First-principles data

formula & functional & orientationally averaged static dielectric constant ε(0) & mean polar phonon frequency [meV] & average phonon energy [meV] & experiment \\
\hline
half-Heusler SnPtTi & r²SCAN & 23.9 & 29 & 21 & - \\
2H-zinc monosulfide & r²SCAN & 8.4 & 43 & 27 & ZnS (F-43m): static permittivity = 8.9 (300 K, oscillator fit to infrared reflectivity) \\